Calculated properties

With HSE, we obtain for B7P4Sb3 in R3m a computed E_g (direct) of 1.756 eV.
With HSE, we obtain for ordered ZnS0.5Se0.5 in P-4m2 (under 3 GPa pressure) (remark: without LO-TO splitting) a highest optical phonon frequency at Γ of 332 1/cm.
With r2SCAN+rVV10, we obtain for NpCdBr6 in C2/m a hull distance of 20 meV per atom, a crystal binding energy relative to isolated atoms of 3.27 eV atom⁻¹, a density ρ of 5.35 g/cc and an E_form (SOC) of -1.367 eV atom⁻¹.
Calculations on Sc4SeS4 in C2/m with r²SCAN yield a colour parameter L* of 41, an a* of 5, a colour coordinate b* of -18 and a C*_ab of 19.
In experiments on Ga (Cmcm), the volume is 18.68 Å³/atom (257 K, diffraction). With rVV10, we obtain for gallium in Cmcm a mean atomic volume of 20.1 Å³ per atom.
With r2SCAN+rVV10 with HSE06 band edges, we obtain for Fm-3m GeTe(110) on Pna21 ZnCl2(010) an E_v(film) - E_v(substrate) of 3.32 eV and an E_c(film) - E_c(substrate) of -1.97 eV.
Calculations on the 193Ir Mössbauer spectrum of GdIrSi in Pnma with r²SCAN yield a δ_IS (Ir, rel. to Ir metal) of 0.41 mm/s.
Calculations on a neutral Fe vacancy in LaFe3B4O12 in R32 (40-atom cell) with TASK (remark: not the ground state) yield a computed widest gap in the density of states around E_F of 1.321 eV and a computed energy gap between occupied and unoccupied states of 0.048 eV.
With r²SCAN, we obtain for Nb2Zr in P63/mmc a Zr 4d PDOS at E_F (states/eV/Zr atom) of 1.34 and a Nb 4d PDOS at E_F (states/eV/Nb atom) of 1.04.
Calculations on the (100) surface of Mg3TiO8B2 in Pmc21 with band alignment in G0W0 (on r2SCAN's bands) (remark: a learned potential puts a cut that couldn't be used 0.20 J/m² lower) yield an ionisation energy of the most stable surface (G₀W₀) of 7.52 eV and an EA (G0W0, most stable surface) of 2.18 eV.
With GGA-PBEsol, we obtain for CdLaCsSe3 in Cmcm a mean atomic volume of 33.0 Å³ per atom.
Calculations on a-In0.17Ge0.22Te0.61 with r2SCAN+rVV10 (remark: a learned potential made the glass; its conductivities tend to be high) yield a minimum thermal conductivity at 300 K (Cahill-Pohl model) of 0.27 W/m-K, a high-temperature k_min from the Cahill model of 0.27 W/m-K, a longitudinal speed of sound of 2.44 km s⁻¹ and a S-wave velocity of 1.32 km s⁻¹.
With r²SCAN, we obtain for AgSrAsO4 in Imma a distance between the nearest arsenic and oxygen atoms of 1.67 angstrom, a distance between the nearest silver and oxygen atoms of 2.11 angstrom and a distance between the nearest strontium and oxygen atoms of 2.55 angstrom.
Calculations on electrons in HgGeSe in Pmn21 with r2SCAN + SOC (remark: The undoped crystal's own electrons and holes change the coefficient by 10 μV/K or more up to 10¹⁹ per cm³ at 600 K and up to 10¹⁹ at 900 K, and the second set's often at heavier doping and lower temperature too. Those values hang on the gap, and on giving electrons and holes the same relaxation time. r2SCAN usually makes a gap too narrow. HSE06 gives these bands a gap of 0.45 eV) yield a thermoelectric power (TEP) at 600 K with doping of 1e+18 per cubic centimetre of -224 μV K⁻¹, a thermoelectric power (TEP) at 600 K with doping of 1e+19 per cubic centimetre of -298 μV K⁻¹, a thermoelectric power (TEP) at 600 K with doping of 1e+20 per cubic centimetre of -136 μV K⁻¹ and a thermoelectric power (TEP) at 600 K with doping of 1e+21 per cubic centimetre of -59 μV K⁻¹.
With r²SCAN, we obtain for ZnRh in Pm-3m a magnetic moment of 0.00 Bohr magnetons per atom.
With r2SCAN with HSE06 band edges, we obtain for Ge on the Al site in Al4GeO8 in C2/m (4i, frac. coords. 0.24 0 0.64, growth conditions minimizing the defect's E_form) a midgap formation energy of 0.35 eV.
Calculations on InCu2BSe4 in I-4 with LDA yield an electron effective mass m* of 0.08 m_0.
Calculations on selenium disulfide in P1 with r2SCAN+rVV10 and r2SCAN (remark: signs depend on the cell's orientation) yield an e21 of 0.03 C/m2, an e22 of 0.12 C/m2, an e23 of -0.02 C/m2, an e24 of 0.00 C/m2, an e25 of -0.03 C/m2 and an e26 of 0.05 C/m2.
With r2SCAN+U + SOC, we obtain for holes in WAlO4 in C2/m (remark: The holes are so heavy that they may hop rather than move in bands, which the calculation assumes) a thermoelectric power (TEP) at 600 K with doping of 1e+18 per cubic centimetre of 835 μV K⁻¹, a thermoelectric power (TEP) at 600 K with doping of 1e+19 per cubic centimetre of 636 μV K⁻¹, a thermoelectric power (TEP) at 600 K with doping of 1e+20 per cubic centimetre of 438 μV K⁻¹ and a thermoelectric power (TEP) at 600 K with doping of 1e+21 per cubic centimetre of 235 μV K⁻¹.
With r²SCAN, we obtain for Ta2Ni in contact with Cd2SeTe(110) an interfacial energy of 1.06 J m⁻².
In experiments on SiC (P3m1), a = 3.078, c = 90.65 Å (diffraction). In experiments on SiC (alpha, wurtzite, P63mc), the density is 3.21 g/cm³ (300 K). Calculations on 36H-silicon carbide with HSE yield a cell length a of 3.074 angstrom, a c lattice constant of 90.47 angstrom, a density ρ of 3.238 g/cc, a mean nearest-neighbour (NN) spacing of 1.882 angstrom, a d_min(Si–first shell) of 1.881 angstrom and a distance from Si to its farthest first-shell neighbor of 1.890 angstrom.
Calculations on botallackite (tribasic copper chloride) with r2SCAN+rVV10 yield an electron effective mass along the b axis of 1.8 m_0 and an effective mass of electrons in the [101] direction of 14 m_0.
With GGA-PBEsol, we obtain for WPt in Pmma a mean atomic volume of 15.1 Å³ per atom.
Calculations on Rb3Co(CN)6 in P21/c with r²SCAN yield an average frequency weighted by the Rb partial VDOS of 69 1/cm, an average frequency weighted by the Co partial VDOS of 337 1/cm, an average frequency weighted by the C partial VDOS of 731 1/cm and an average frequency weighted by the N partial VDOS of 504 1/cm.
Calculations on RhTl2CsF6 in P21/c with r²SCAN yield an electric field gradient V_zz at Rh of 1.89 ×10²¹ V/m² and a η_Q(Rh) of 0.47.
Calculations on Ba2GeSb4S10 in P42/mbc with r2SCAN+rVV10 yield a Pugh's ductility index (B/G) of 1.41, a longitudinal sound velocity of 3.42 km s⁻¹, a transverse speed of sound of 2.07 km s⁻¹, an average sound velocity of 2.28 km s⁻¹, a Debye temperature of 230 K and a minimum lattice thermal conductivity of 0.48 W/m-K.
Calculations on YSi3 in I4/mmm (at 300 K) with r²SCAN yield a median free path ℓ of the phonons that carry heat of 20 nm, a median heat-carrier speed of 3.2 km s⁻¹ and a median relaxation time of heat-carrying phonons of 5.0 ps.
Calculations on delta-Ni3Nb with r²SCAN yield a computed electronic band gap of 0.00 eV.
With r2SCAN+rVV10, we obtain for a-B0.63Si0.19Al0.18O1.6 (remark: a learned potential made the glass) a density ρ of 2.068 g/cc, a Young's modulus of 42.472 GPa, an average cation coordination of 3.410, a mean bond length ⟨d⟩ of 1.508 angstrom and a ΔE_f of -2.704 eV atom⁻¹.
With r2SCAN+rVV10, we obtain for lithium guanidinate in P21/c a dE_g/dP of 136 meV/GPa, a computed volumetric deformation potential of the energy gap of -4.43 eV, a computed rate of change of the minimum vertical gap with the natural logarithm of volume of -4.87 eV and a bulk modulus of 32.6 GPa.
Calculations on CuFeYGe2 in I-4m2 with r²SCAN yield a density of states at the Fermi level of 0.45 per eV per atom.
With r2SCAN+rVV10, we obtain for amorphous Ge8In5Se87 (remark: a learned potential made the glass; its conductivities tend to be high) a minimum thermal conductivity at 300 K (Cahill-Pohl model) of 0.25 W/m-K, a high-temperature k_min from the Cahill model of 0.25 W/m-K, a longitudinal speed of sound of 2.10 km s⁻¹ and a S-wave velocity of 1.13 km s⁻¹.